SrBiTi$_2$O$_6$ (strontium bismuth titanium oxide) (space group No. 225)
functional: r2SCAN, from the optical spectrum
intraband plasma frequency: 3.76 eV

Cs2BaNpO5 (space group Immm)
functional: r2SCAN+U
magnetic moment: 0.00 Bohr magnetons per atom

BaGaPaO5 (space group C2/c)
functional: DFT (r2SCAN)
computed minimum direct band gap with spin-orbit coupling: 3.44 eV

rhodochrosite (manganous carbonate)
functional: r2SCAN+U
elastic modulus C$_{33}$: 124 GPa
elastic modulus C$_{44}$: 42.8 GPa
elastic modulus C$_{66}$: 62.2 GPa
observed: C33 = 133 GPa (Brillouin scattering), C44 = 44.5 GPa (Brillouin scattering), C66 = 66 GPa (Brillouin scattering)